Computed values

[HSE06] PbFeO₃ (space group R3̄): sizes of the largest moments within atomic spheres (Fe) = 3.98 μB, sizes of the largest moments within atomic spheres (Pb) = 0.11 μB; vs experiment: PbFeO3 (charge-ordered orthorhombic perovskite superstructure, Cmcm): ordered moment 3.8 μB (for Fe, 2 K, neutron powder diffraction)
[HSE06] Ca2Fe7O11 (space group C2/m): sizes of the largest moments within atomic spheres (Fe) = 3.93 μB, sizes of the largest moments within atomic spheres (O) = 0.20 μB